DFT results

Sc2IrZn in P4/mmm
functional: r2SCAN meta-GGA
hull distance: 19 meV per atom
cohesion energy: 4.93 eV atom⁻¹
D(E_F): 0.54 per eV per atom
band value of the electronic specific heat coefficient: 5.08 mJ/(mol K²)
crystal density: 8.34 g/cm3
formation energy per atom including spin-orbit coupling: -0.763 eV atom⁻¹

Cu14ZnSi in Amm2
functional: r2SCAN meta-GGA
hull distance: 29 meV per atom
cohesion energy: 3.81 eV atom⁻¹
D(E_F): 0.31 per eV per atom
band value of the electronic specific heat coefficient: 11.8 mJ/(mol K²)
crystal density: 8.79 g/cm3

Ti3Pd4In in Pmma
functional: r2SCAN meta-GGA
hull distance: 38 meV per atom
cohesion energy: 4.66 eV atom⁻¹
D(E_F): 0.66 per eV per atom
band value of the electronic specific heat coefficient: 12.40 mJ/(mol K²)
crystal density: 8.87 g/cm3

Pt5ZnGe in P4/mmm
functional: r2SCAN meta-GGA
hull distance: 16 meV per atom
cohesion energy: 5.20 eV atom⁻¹
D(E_F): 0.61 per eV per atom
band value of the electronic specific heat coefficient: 10.08 mJ/(mol K²)
crystal density: 16.91 g/cm3
formation energy per atom including spin-orbit coupling: -0.344 eV atom⁻¹

LaYRhIr in F-43m
functional: r2SCAN meta-GGA
hull distance: 113 meV per atom
cohesion energy: 5.89 eV atom⁻¹
D(E_F): 0.43 per eV per atom
band value of the electronic specific heat coefficient: 4.04 mJ/(mol K²)
crystal density: 10.11 g/cm3
formation energy per atom including spin-orbit coupling: -0.721 eV atom⁻¹

Hf2CuAl3 in P63/mmc
functional: r2SCAN meta-GGA
hull distance: 5 meV per atom
cohesion energy: 5.06 eV atom⁻¹
D(E_F): 0.53 per eV per atom
band value of the electronic specific heat coefficient: 7.50 mJ/(mol K²)
crystal density: 8.46 g/cm3
formation energy per atom including spin-orbit coupling: -0.497 eV atom⁻¹

Co2Te3Se in C2/m
functional: r2SCAN+rVV10
hull distance: 40 meV per atom
cohesion energy: 3.56 eV atom⁻¹
D(E_F): 0.49 per eV per atom
band value of the electronic specific heat coefficient: 6.96 mJ/(mol K²)
crystal density: 7.51 g/cm3
formation energy per atom including spin-orbit coupling: -0.194 eV atom⁻¹

SrYGe3 in Cmcm
functional: r2SCAN meta-GGA
hull distance: 49 meV per atom
cohesion energy: 4.20 eV atom⁻¹
D(E_F): 0.43 per eV per atom
band value of the electronic specific heat coefficient: 5.10 mJ/(mol K²)
crystal density: 5.33 g/cm3

Ba3SrNi2 in C2/m
functional: r2SCAN+rVV10
hull distance: 49 meV per atom
cohesion energy: 3.04 eV atom⁻¹
D(E_F): 0.66 per eV per atom
band value of the electronic specific heat coefficient: 9.30 mJ/(mol K²)
crystal density: 4.10 g/cm3

PdAu6 in P4/mmm
functional: r2SCAN meta-GGA
hull distance: 51 meV per atom
cohesion energy: 3.52 eV atom⁻¹
D(E_F): 0.28 per eV per atom
band value of the electronic specific heat coefficient: 4.62 mJ/(mol K²)
crystal density: 16.56 g/cm3
formation energy per atom including spin-orbit coupling: -0.007 eV atom⁻¹

La6CoRh2Au in R3
functional: r2SCAN meta-GGA
hull distance: 102 meV per atom
cohesion energy: 4.73 eV atom⁻¹
D(E_F): 0.86 per eV per atom
band value of the electronic specific heat coefficient: 20.4 mJ/(mol K²)
crystal density: 7.24 g/cm3
formation energy per atom including spin-orbit coupling: -0.470 eV atom⁻¹

Ca5In2Si2 in Cmce
functional: r2SCAN meta-GGA
hull distance: 75 meV per atom
cohesion energy: 3.23 eV atom⁻¹
D(E_F): 0.63 per eV per atom
band value of the electronic specific heat coefficient: 13.32 mJ/(mol K²)
crystal density: 3.19 g/cm3

MgTi2In3 in P4/mmm
functional: r2SCAN meta-GGA
hull distance: 44 meV per atom
cohesion energy: 3.23 eV atom⁻¹
D(E_F): 0.50 per eV per atom
band value of the electronic specific heat coefficient: 7.14 mJ/(mol K²)
crystal density: 6.42 g/cm3

Ni3In in Pm-3m
functional: r2SCAN meta-GGA
hull distance: 71 meV per atom
cohesion energy: 4.13 eV atom⁻¹
D(E_F): 0.67 per eV per atom
band value of the electronic specific heat coefficient: 6.32 mJ/(mol K²)
crystal density: 9.55 g/cm3
measured: Ni3In (P63/mmc): Sommerfeld coefficient = 51.6 mJ/(mol K²) (with the phonons' share taken from Ni₃Sn, at a low temperature, from the heat capacity, on a sintered polycrystal)

Fe4CoPt3 in I4/mmm
functional: r2SCAN meta-GGA
hull distance: 56 meV per atom
cohesion energy: 5.31 eV atom⁻¹
D(E_F): 0.85 per eV per atom
band value of the electronic specific heat coefficient: 16.00 mJ/(mol K²)
crystal density: 13.46 g/cm3
formation energy per atom including spin-orbit coupling: -0.246 eV atom⁻¹

CaY2CBi in P4/mmm
functional: r2SCAN meta-GGA
hull distance: 69 meV per atom
cohesion energy: 4.71 eV atom⁻¹
D(E_F): 0.42 per eV per atom
band value of the electronic specific heat coefficient: 4.95 mJ/(mol K²)
crystal density: 6.04 g/cm3
formation energy per atom including spin-orbit coupling: -0.648 eV atom⁻¹

MnCuAu5 in P4/mmm
functional: r2SCAN meta-GGA
hull distance: 45 meV per atom
cohesion energy: 3.58 eV atom⁻¹
D(E_F): 0.23 per eV per atom
band value of the electronic specific heat coefficient: 3.85 mJ/(mol K²)
crystal density: 15.29 g/cm3
formation energy per atom including spin-orbit coupling: -0.124 eV atom⁻¹

CoGaAl2 in Cmcm
functional: r2SCAN meta-GGA
hull distance: 98 meV per atom
cohesion energy: 3.92 eV atom⁻¹
D(E_F): 0.19 per eV per atom
band value of the electronic specific heat coefficient: 1.76 mJ/(mol K²)
crystal density: 5.48 g/cm3

BaMg3Au in P21/m
functional: r2SCAN meta-GGA
hull distance: 77 meV per atom
cohesion energy: 2.44 eV atom⁻¹
D(E_F): 0.46 per eV per atom
band value of the electronic specific heat coefficient: 5.45 mJ/(mol K²)
crystal density: 4.96 g/cm3
formation energy per atom including spin-orbit coupling: -0.324 eV atom⁻¹

Y2AuIn3 in Pmm2
functional: r2SCAN meta-GGA
hull distance: 61 meV per atom
cohesion energy: 3.81 eV atom⁻¹
D(E_F): 0.52 per eV per atom
band value of the electronic specific heat coefficient: 7.32 mJ/(mol K²)
crystal density: 8.22 g/cm3
formation energy per atom including spin-orbit coupling: -0.679 eV atom⁻¹

Ca2AgAuBi2 in Pm
functional: r2SCAN+rVV10
hull distance: 18 meV per atom
cohesion energy: 3.45 eV atom⁻¹
D(E_F): 0.03 per eV per atom
band value of the electronic specific heat coefficient: 0.48 mJ/(mol K²)
crystal density: 8.20 g/cm3
formation energy per atom including spin-orbit coupling: -0.686 eV atom⁻¹

La2In5Ge in Pbam
functional: r2SCAN meta-GGA
hull distance: 29 meV per atom
cohesion energy: 3.53 eV atom⁻¹
D(E_F): 0.42 per eV per atom
band value of the electronic specific heat coefficient: 7.84 mJ/(mol K²)
crystal density: 7.31 g/cm3

VMnGa2 in P4/mmm
functional: r2SCAN meta-GGA
hull distance: 54 meV per atom
cohesion energy: 3.64 eV atom⁻¹
D(E_F): 0.35 per eV per atom
band value of the electronic specific heat coefficient: 3.32 mJ/(mol K²)
crystal density: 7.36 g/cm3

SrMg2Ag3 in P6/mmm
functional: r2SCAN meta-GGA
hull distance: 47 meV per atom
cohesion energy: 2.49 eV atom⁻¹
D(E_F): 0.41 per eV per atom
band value of the electronic specific heat coefficient: 5.82 mJ/(mol K²)
crystal density: 5.59 g/cm3